Computed values

FeTaO4 (I41md) by G0W0 from HSE06 -> spin-conserving Eg^dir (G0W0/HSE06) 4.29 eV, CBM exchange splitting (G0W0, HSE06 starting point) 0.00 eV, Eg (G0W0/HSE06) 4.21 eV, splitting between majority- and minority-spin valence band edges in HSE06-based G0W0 0.00 eV
AlB2N2P (I-4m2), +2.4% biaxial (001) strain at constant perpendicular cell length by r²SCAN -> computed band gap Eg 1.41 eV
NaLi3SiO4 (P42) by r²SCAN -> average volume per atom 10.2 Å3/atom [experiment: NaLi3SiO4 (I41/a): volume 10.20 Å³/atom (293 K, diffraction)]
CoCuGa2 (Fm-3m), with the lattice vectors of CoCuAl2 by PBEsol (remark: without LO-TO splitting) -> ω_max(Γ) 210 cm-1